Computed values

When CaHg3 (#194) is calculated with r2SCAN, the density is 10.88 g/cm³, the energy above competing phases is -36 meV/atom and the states at Fermi level is 0.38 per eV per atom. We ran r2SCAN on Y2C (#166) (+3% axial strain along [0001] at fixed cross-section) and found that its lowest optical phonon at the zone centre (negative if imaginary) is 127.7 cm⁻¹. We ran PBE on K4MgSb2 (#166) and found that its density is 2.17 g/cm³ and its cohesive energy is 1.90 eV/atom. We ran PET-OMAD-S (machine-learned potential) on SrPd2P2 (I4/mmm) and found that its bulk modulus is 113 GPa. When TlBO2 (#4) is calculated with r²SCAN, of the electrons alone, at long wavelengths, the birefringence is 0.123 and the refractive index is 1.950. We ran r²SCAN+U on ZnMn2OF4 (#44) and found that its computed least direct gap is 2.83 eV. As measured, unstrained NbB2 (P6/mmm) has an electron–phonon coupling constant of 0.36 (polycrystal, by McMillan's formula, McMillan formula from calorimetric Tc and Debye temperature). We ran PBEsol on AlB2-type NbB2 (P6/mmm) (+2% uniaxial strain along [11-20], other dimensions held) and found that its lowest optical phonon at the zone centre (negative if imaginary) is 405.7 cm⁻¹, its electron-phonon coupling constant λ is 0.702 and its electrons' mean free path at 300 K is 7.325 nm. When CsCu2GaSe3 (#40) is calculated with HSE06, the computed band gap is 0.68 eV. We ran SevenNet-l3i5 (machine-learned potential) on Ta3Mo3C4Si2 (#164) (remark: without LO-TO splitting) and found that its top optical phonon is 567 cm-1. When K2IrH6 (#225) is calculated with r2SCAN, the density is 3.35 g/cm³ and the cohesive energy is 2.77 eV/atom. We ran r2SCAN on SnO (P21/c) and found that its hole mass in the heaviest direction is 1.59 mₑ, its holes' distance to the next band at their edge is 1.42 eV, its electrons' least distance to the next band, among the states near their edge is 0.90 eV, its holes' least distance to the next band, among the states near their edge is 1.01 eV, its electron mass in the lightest direction within the layers in r2SCAN is 0.34 mₑ and its ratio of the heaviest to the lightest electron mass within the layers in r2SCAN is 1.9. When SnGe4Te5 (#160) is calculated with PBEsol, the density is 6.43 g/cm³.